compound  symmetry  system  functional  remark  result  observed
wurtzite ZnTe  P63mc  at 4.5 GPa  PET-OMAD-S (machine-learned potential)  -  bulk modulus K 70 GPa  ZnTe (zincblende, F-43m): bulk modulus 52 GPa (powder, high-pressure XRD)
Te4O9  R-3, No. 148  -  r2SCAN+rVV10  -  density ρ 5.98 g/cm^3; energy relative to competing phases -6 meV per atom; atomization energy per atom 3.84 eV/atom  density 5.9 g/cm³ (single crystal)
ZnCd3Se4  I-42m, No. 121  -  HSE06  doubtful: it includes the strain energy of another functional's geometry  excess enthalpy over a mechanical mixture of P4/nmm ZnSe and P4/nmm CdSe 19.74 meV per atom  -
tetradymite-type Hf2PTe2  R-3m, No. 166  -  PBEsol  -  electrical resistivity of a square nanowire 8 nm wide at 300 K 43.4 micro-ohm cm  -
Ra2GdWO6  P63/mmc  -  HSE06  -  magnetic moment 0.00 Bohr magnetons per atom  -
Y8Ge3I8  R-3m, No. 166  -  r2SCAN+rVV10  the magnetic order is undecided  magnetic moment 0.05 Bohr magnetons per atom  -
(NHS4Cl2)(Cl2)  P1, No. 1  -  r2SCAN+D4  -  ΔEf -0.07 eV/atom  -
LiZn4N3  P3m1, No. 156  pair: Li Zn  a learned potential, in random cells that it relaxed and DFT didn't  -  ordering energy from a machine-learned potential 29 meV per atom  -
NiCuAl2  P4/mmm, No. 123  -  r2SCAN  -  ΔEf -0.46 eV/atom  -
PbSO3 (lead sulfite)  Pnma, No. 62  -  SevenNet-l3i5 (machine-learned potential)  -  ΔEf -1.30 eV/atom  formation enthalpy -657 kJ/mol (298.15 K)
YbNiC2  Amm2, No. 38  -  r2SCAN  -  magnetic moment 0.09 Bohr magnetons per atom  -
ZrIrGe  Pnma, No. 62  -  r2SCAN  -  density ρ 11.75 g/cm^3; energy relative to competing phases -96 meV per atom; atomization energy per atom 6.53 eV/atom; total density of states (TDOS) at EF 0.58 per eV per atom  -
Zr2Pt  Fd-3m, No. 227  -  r2SCAN  -  density ρ 10.04 g/cm^3; energy relative to competing phases 36 meV per atom; atomization energy per atom 6.48 eV/atom; total density of states (TDOS) at EF 0.63 per eV per atom  -
KBaBiWO6  F-43m, No. 216  -  r2SCAN  -  density ρ 7.22 g/cm^3; energy relative to competing phases 56 meV per atom; atomization energy per atom 5.30 eV/atom  -
GeSb2Se2Te2  -  2D slab  PBE  doubtful  ionisation energy 5.80 eV  -
Na4SiO4 (sodium orthosilicate)  P-421c, No. 114  -  r2SCAN  -  ΔEf -2.23 eV/atom  Na4SiO4 (P-1): formation enthalpy -2083 kJ/mol (298 K)